Computed values

ordered Mg₀.₇₅Zn₀.₂₅O [Cmmm, orthorhombic] was studied in r²SCAN, where its molar heat capacity at constant volume at 50 K equals 2.2 J/(mol K), its molar heat capacity at constant volume at 100 K equals 10.8 J/(mol K), its molar heat capacity at constant volume at 200 K equals 29.0 J/(mol K), its molar heat capacity at constant volume at 298 K equals 38.2 J/(mol K), its molar heat capacity at constant volume at 600 K equals 46.4 J/(mol K) and its molar heat capacity at constant volume at 1000 K equals 48.6 J/(mol K).

AsGeP [C2, monoclinic] was studied in r²SCAN+rVV10, where its S_vib(50 K) equals 10.2 J/(mol K), its S_vib(100 K) equals 29.1 J/(mol K), its S_vib(200 K) equals 63.6 J/(mol K), its S_vib(298 K) equals 89.1 J/(mol K), its S_vib(600 K) equals 138.3 J/(mol K) and its S_vib(1000 K) equals 175.8 J/(mol K).

Ag2SnBi [P4/mmm] was studied in r²SCAN, where its E_hull equals 195 meV per atom, its E_coh equals 2.63 eV per atom, its N(E_F) equals 0.38 per eV per atom, its bare Sommerfeld coefficient equals 3.56 mJ/(mol K²), its ρ_calc equals 9.68 g/cm^3 and its formation energy with SOC equals 0.207 eV per atom.

Ruddlesden-Popper IrO₄Sr₂ was studied in r²SCAN, where its 300 K bulk modulus equals 136 GPa, its Cp at 300 K equals 149.8 J/(mol K), its heat capacity per unit mass at 300 K equals 0.347 J/g·K and its molar electronic heat capacity C_e equals 2.1 J/(mol K). When it is measured, the bulk modulus is 162 GPa (20 K, synchrotron powder XRD in a diamond anvil cell with helium).

AuGa₄La₂Ni₃ [P4̄m2, tetragonal] was studied in r²SCAN, where its E_hull equals 59 meV per atom, its E_coh equals 4.25 eV per atom, its N(E_F) equals 0.72 per eV per atom, its bare Sommerfeld coefficient equals 17.0 mJ/(mol K²), its ρ_calc equals 8.48 g/cm^3 and its formation energy with SOC equals -0.602 eV per atom.

Within r²SCAN, AlGa₂Zn₅ [Pbam, orthorhombic] is found to have an E_hull of 63 meV per atom, an E_coh of 2.02 eV per atom, a N(E_F) of 0.28 per eV per atom, a bare Sommerfeld coefficient of 5.28 mJ/(mol K²) and a ρ_calc of 6.71 g/cm^3.

Within PBEsol+DMFT, NiCoO2 [R-3m] (+1.2% biaxial strain in the (0001) plane) is found to have a linear specific heat coefficient γ of 35.716 mJ/(mol K²).

In4AsSb3 [P-4m2] was studied in PET-OMAD-S (machine-learned potential), where its lowest q = 0 optical phonon frequency ν_opt (minus sign if imaginary) equals 38.01 cm-1, its mean linear thermal expansivity at 300 K equals 4.986 10⁻⁶/K, its heat-capacity-weighted average of the mode Grüneisen parameters at 300 K equals 0.537, its C_p at 300 K equals 193.28 J/(mol K) and its third-law entropy at 298.15 K equals 345.68 J/(mol K).

Cs₃F₃Mo₂O₆ [P6₃/mmc, hexagonal] was studied in r²SCAN, where its S_vib(50 K) equals 73 J/(mol K), its S_vib(100 K) equals 168 J/(mol K), its S_vib(200 K) equals 314 J/(mol K), its S_vib(298 K) equals 420 J/(mol K), its S_vib(600 K) equals 634 J/(mol K) and its S_vib(1000 K) equals 804 J/(mol K).

Within PBEsol+DMFT, Hf₂RhV₃ [R3̄m, rhombohedral] is found to have a linear specific heat coefficient γ of 9.912 mJ/(mol K²).

Within r²SCAN, GeNb2O6 [R3m] is found to have a S_vib(50 K) of 14.4 J/(mol K), a S_vib(100 K) of 50.4 J/(mol K), a S_vib(200 K) of 126.0 J/(mol K), a S_vib(298 K) of 189.9 J/(mol K), a S_vib(600 K) of 324.9 J/(mol K) and a S_vib(1000 K) of 434.7 J/(mol K).

RuPt2Al3 [P4/mmm] was studied in r²SCAN, where its E_hull equals 59 meV per atom, its E_coh equals 5.72 eV per atom, its N(E_F) equals 0.22 per eV per atom, its bare Sommerfeld coefficient equals 3.12 mJ/(mol K²), its ρ_calc equals 11.37 g/cm^3 and its formation energy with SOC equals -0.961 eV per atom.

Within r²SCAN+rVV10, CdPo [F-43m] is found to have an E_hull of 0.0 meV per atom, an E_coh of 2.19 eV per atom, a N(E_F) of 0.002 per eV per atom, a bare Sommerfeld coefficient of 0.012 mJ/(mol K²), a ρ_calc of 7.08 g/cm^3 and a formation energy with SOC of -0.223 eV per atom. In the lab, CdPo (F-43m) shows a density of 7.2 g/cm³ (sphalerite).

C₃I₁₀Pr₇ [P1̄, triclinic] was studied in r²SCAN+rVV10 (remark: 4f levels left out), where its E_hull equals 0.0 meV per atom, its N(E_F) equals 0.21 per eV per atom, its bare Sommerfeld coefficient equals 10.0 mJ/(mol K²), its ρ_calc equals 5.62 g/cm^3 and its formation energy with SOC equals -1.362 eV per atom.

Within r²SCAN, LaPd₂Sc [P4/mmm, tetragonal] is found to have an E_hull of 72 meV per atom, an E_coh of 4.84 eV per atom, a N(E_F) of 0.92 per eV per atom, a bare Sommerfeld coefficient of 8.68 mJ/(mol K²) and a ρ_calc of 7.86 g/cm^3.

Within PBEsol+DMFT, CaGe₂PdPt [I4̄m2, tetragonal] is found to have a linear specific heat coefficient γ of 5.940 mJ/(mol K²).

NiO₄Pd₃ [Fmmm, orthorhombic] was studied in GGA-PBEsol, where its mean linear thermal expansivity at 300 K equals 5.403 10⁻⁶/K, its heat-capacity-weighted average of the mode Grüneisen parameters at 300 K equals 1.058, its C_p at 300 K equals 154.56 J/(mol K) and its third-law entropy at 298.15 K equals 156.72 J/(mol K).

Within r²SCAN, Ba₂Si₃Zn₆ [P6̄2m, hexagonal] is found to have an E_hull of 49 meV per atom, an E_coh of 2.73 eV per atom, a N(E_F) of 0.24 per eV per atom, a bare Sommerfeld coefficient of 6.2 mJ/(mol K²) and a ρ_calc of 5.46 g/cm^3.

Within r²SCAN, U2NpPuS4 [P-1] is found to have an E_hull of 3 meV per atom, an E_coh of 5.73 eV per atom, a N(E_F) of 0.44 per eV per atom, a bare Sommerfeld coefficient of 8.32 mJ/(mol K²), a ρ_calc of 10.19 g/cm^3 and a formation energy with SOC of -1.896 eV per atom.

Within r²SCAN, AgCuGeSe3 [Cc] is found to have a molar heat capacity at constant volume at 50 K of 61.2 J/(mol K), a molar heat capacity at constant volume at 100 K of 106.8 J/(mol K), a molar heat capacity at constant volume at 200 K of 135.6 J/(mol K), a molar heat capacity at constant volume at 298 K of 142.8 J/(mol K), a molar heat capacity at constant volume at 600 K of 148.2 J/(mol K) and a molar heat capacity at constant volume at 1000 K of 148.8 J/(mol K).

Within r²SCAN+rVV10, CsAgO [I4/mmm] is found to have a S_vib(50 K) of 25.5 J/(mol K), a S_vib(100 K) of 54.9 J/(mol K), a S_vib(200 K) of 93.9 J/(mol K), a S_vib(298 K) of 119.7 J/(mol K), a S_vib(600 K) of 169.2 J/(mol K) and a S_vib(1000 K) of 206.7 J/(mol K).

Within r²SCAN, In₃Rh₄Y [R3̄m, rhombohedral] is found to have an E_hull of 12 meV per atom, an E_coh of 4.81 eV per atom, a N(E_F) of 0.43 per eV per atom, a bare Sommerfeld coefficient of 8.00 mJ/(mol K²) and a ρ_calc of 10.2 g/cm^3.

Within r²SCAN, CuMnSi₂Zr [I4̄m2, tetragonal] is found to have an E_hull of 52 meV per atom, an E_coh of 4.94 eV per atom, a N(E_F) of 0.29 per eV per atom, a bare Sommerfeld coefficient of 3.40 mJ/(mol K²) and a ρ_calc of 6.03 g/cm^3.

NiSe₄Y₅ [I4/m, tetragonal] was studied in PBEsol+DMFT, where its linear specific heat coefficient γ equals 16.95 mJ/(mol K²).

Ba₃Ga₂Pd₂ [Immm, orthorhombic] was studied in r²SCAN, where its E_hull equals 48 meV per atom, its E_coh equals 3.43 eV per atom, its N(E_F) equals 0.49 per eV per atom, its bare Sommerfeld coefficient equals 8.12 mJ/(mol K²) and its ρ_calc equals 6.04 g/cm^3.

Within r²SCAN+rVV10, amorphous Sb35Se38Te27 (remark: a learned potential made the glass) is found to have a vibrational entropy at 300 K of 5.71 k_B per atom and a zero-point energy (ZPE) of 19.5 meV per atom.

Within r²SCAN+U, MnO₂Zn [I4̄2d, tetragonal] is found to have a molar heat capacity at constant volume at 50 K of 16.8 J/(mol K), a molar heat capacity at constant volume at 100 K of 37.2 J/(mol K), a molar heat capacity at constant volume at 200 K of 66.0 J/(mol K), a molar heat capacity at constant volume at 298 K of 80.8 J/(mol K), a molar heat capacity at constant volume at 600 K of 94.4 J/(mol K) and a molar heat capacity at constant volume at 1000 K of 97.6 J/(mol K).

Within PET-OMAD-S (machine-learned potential), SeSr₃Te₂ [P3̄m1, trigonal] is found to have a lowest q = 0 optical phonon frequency ν_opt (minus sign if imaginary) of 66.12 cm-1, a mean linear thermal expansivity at 300 K of 14.34 10⁻⁶/K, a CTE perpendicular to c at 300 K of 15.15 10⁻⁶/K, a linear thermal expansion coefficient parallel to the c axis at 300 K of 12.72 10⁻⁶/K, a heat-capacity-weighted average of the mode Grüneisen parameters at 300 K of 1.323 and a C_p at 300 K of 148.98 J/(mol K).

Mo₄TaV₅ [P4/mmm, tetragonal] was studied in r²SCAN, where its E_hull equals 43 meV per atom, its E_coh equals 5.49 eV per atom, its N(E_F) equals 0.94 per eV per atom, its bare Sommerfeld coefficient equals 22.1 mJ/(mol K²), its ρ_calc equals 9.35 g/cm^3 and its formation energy with SOC equals -0.104 eV per atom.

In₂La₃Zn₃ [Cmcm, orthorhombic] was studied in r²SCAN, where its E_hull equals 48 meV per atom, its E_coh equals 3.12 eV per atom, its N(E_F) equals 0.63 per eV per atom, its bare Sommerfeld coefficient equals 11.84 mJ/(mol K²) and its ρ_calc equals 6.73 g/cm^3.

Within r²SCAN with the coupling to phonons, rock-salt NZr [Fm3̄m, cubic] (spin-orbit: if heavy) is found to have a Sommerfeld constant from r2SCAN with any spin-orbit coupling correction included of 2.82 mJ/(mol K²). Experimentally, it has a Sommerfeld coefficient of 2.66 mJ/(mol K²) (B1, low-temperature specific heat).

FeSb₂ in which nickel replaces 4 of 8 iron atoms was studied in r²SCAN, where its volume change vs. the unreacted elements equals -16.32 %, its formation energy equals -0.0509 eV/atom and its ΔE vs. competing phases equals 0.0466 eV/atom.